Experimental results

Measurements on ScVSe2O8 (P21/c, Z = 4, 298 K, diffraction) yield a unit cell volume of 644 Å³.